We ran HISS on ZnGePAs in R3m (remark: without LO-TO splitting) and found that its maximum zone-center phonon frequency (no LO-TO splitting) is 405 cm-1.

When Al4GaCu7 in P-1 is calculated with DFT (r2SCAN), the G-modulus is 69.5 GPa, the E is 178 GPa, the lateral contraction ratio ν is 0.28, the calculated density is 6.78 g cm⁻³, the bulk modulus under hydrostatic loading is 138 GPa and the universal anisotropy index (5G_V/GR + KV/KR − 6) is 0.34.

We ran DFT (r2SCAN) on α-cristobalite germanium oxide (300 K) and found that its phonon thermal conductivity along the a axis is 5.5 W/m-K, its κ_lat (b axis) is 5.5 W/m-K and its κ_lat (c axis) is 9.1 W/m-K. Experiment gives GeO2 (P42/mnm) a thermal conductivity of 52.9 W/(m K) (film, 1100 nm, along c, 300 K, time-domain thermoreflectance).

We ran DFT (r2SCAN) on Sc2MgO4 in Fd-3m (600 K) and found that its median mean free path of heat carriers is 46 nm, its median heat-carrier speed is 4.5 km s⁻¹ and its median relaxation time τ of the heat carriers is 9.2 ps.

We ran DFT (PBEsol) on ZnIn2SiO6 in R-3 and found that its GH is 73.12 GPa, its E_VRH is 190.9 GPa, its C11 is 317.6 GPa, its C12 is 155.3 GPa and its C13 is 74.03 GPa.

We ran DFT (r2SCAN) on Rh3NiSr2As4 in P-4m2 and found that its closest Rh–As contact distance is 2.47 Å, its closest Ni–As contact distance is 2.49 Å and its closest Sr–As contact distance is 3.25 Å.

When NiCoY2 in P2_1/m is calculated with DFT (r2SCAN), the 46 component of the elastic stiffness tensor in Voigt notation is -1.8 GPa.

When tin-119 Mössbauer spectra of Ta2SnZn2O8 in C2/c is calculated with DFT (r2SCAN), the δIS (Sn, rel. to CaSnO3 or SnO2) is 4.30 mm/s, the ΔEQ(Sn) is -0.16 mm/s, the Vzz at the Sn nucleus is 1.96 ×10²¹ V/m² and the quadrupole asymmetry parameter for tin is 0.16.

When Ni3PdSi2 in P-6m2 (cell parameters taken from CoNi3Si2) is calculated with DFT (r2SCAN), the mean nearest-neighbour distance is 2.275 Å and the average distance from the Pd site to its 11 nearest neighbors is 2.457 Å.

When the F_{O} defect in In6PtGe2O9 in Fm-3m (Wyckoff position 4b at (0.5, 0.5, 0.5)) is calculated with hybrid DFT (HSE06), the (1+/0) thermodynamic transition level above the valence band edge is 2.53 eV and the donor ionization energy (1+/0) is 0.01 eV.

When Ag2PtZr in Cmcm (cell parameters taken from ZrPtPd2) is calculated with hybrid DFT (HSE06), the calculated bandgap energy is 0.0 eV.

We ran DFT (r2SCAN) on IrNiCr in Imm2 and found that its cell volume per atom is 12 A^3/atom.

When Hg3FrF7 in C2/m is calculated with DFT (r2SCAN), the effective mass of holes in the b direction is 1.7 m_0 and the m*h,∥c is 2.5 m_0.

When RuGaF6 in R-3 is calculated with DFT (r2SCAN), the Ga-projected mean phonon frequency is 253 cm-1, the Ru-projected mean phonon frequency is 253 cm-1 and the F-projected mean phonon frequency is 327 cm-1.

We ran DFT (r2SCAN) on PtNiTa4 in P4/mcc and found that its 11 component of the elastic stiffness tensor in Voigt notation is 370 GPa, its 12 component of the elastic stiffness tensor in Voigt notation is 200 GPa, its 13 component of the elastic stiffness tensor in Voigt notation is 142 GPa, its 33 component of the elastic stiffness tensor in Voigt notation is 456 GPa, its 44 component of the elastic stiffness tensor in Voigt notation is 108 GPa and its 66 component of the elastic stiffness tensor in Voigt notation is 83.5 GPa.

We ran DFT (r2SCAN) on Pt2NdB in P6_222 and found that its Fermi-level DOS projected onto Nd 5d orbitals (per eV per Nd atom) is 0.45, its Fermi-level DOS projected onto Pt 5d orbitals (per eV per Pt atom) is 0.11 and its Fermi-level DOS projected onto B 2p orbitals (per eV per B atom) is 0.17.